Simulation summary

We ran r²SCAN on La2Pd4Al3Sn [P-4m2] and found that its stiffness coefficient c11 is 160 GPa, its stiffness coefficient c12 is 53.2 GPa, its stiffness coefficient c13 is 94.9 GPa, its stiffness coefficient c33 is 132 GPa, its stiffness coefficient c44 is 20.8 GPa and its stiffness coefficient c66 is 16.0 GPa.

We ran r2SCAN+U on Mn2Sc2O7 [Fd-3m] and found that its bulk modulus is 225 GPa.

When the (001) Ba₂Sn surface [Pnma] (terminated by Ba over Sn, from the bulk band edges) is calculated with HSE, the surface electron affinity (EA) is 1.85 eV.

Experiment gives LaCoGe (P4/nmm) a volume of 20.60 Å³/atom (diffraction). We ran r²SCAN on LaCoGe [P4/nmm] (remark: doubtful: it relaxed to a cell whose proportions differ from the given one's by over 8%) and found that its cell volume per atom is 21.1 Å³/atom.

When AgCuS(001) [Cmcm] with a Ru(0001) [P6₃/mmc] overlayer is calculated with r2SCAN+rVV10 (remark: this method failed a lab check: work of separation), the W_sep is 2.83 J/m².

In experiments on Fe2TiO5 (pseudobrookite, Cmcm), the refractive index is 2.39 (at 589 nm). We ran r2SCAN+U and HSE06 on iron(III) titanate (Fe₂TiO₅) [C2/c] and found that its electronic contribution to the dielectric constant is 5.81, its lattice contribution to the permittivity ε_latt is 41.7, its RI is 2.41, its birefringence δ is 0.129, its electronic zero-frequency reflectivity R(0) is 0.171 and its electronic part of the polarisability (αel) is 12.3 Å³ per formula unit.

We ran r2SCAN+rVV10 on Ba5Sn2P6 [Pbam] and found that its main component Vzz of the EFG tensor at Sn is -7.26 ×10²¹ V/m² and its ηQ(Sn) is 0.58.

When AgCoF₆ [P1̄] is calculated with Boltzmann equation in r2SCAN, the coherence fraction κC/(κP + κC) at 300 K from r2SCAN BTE calculations is 8.17 % and the mode-averaged phonon linewidth normalized by frequency at 300 K with the r2SCAN meta-GGA is 3.6 %.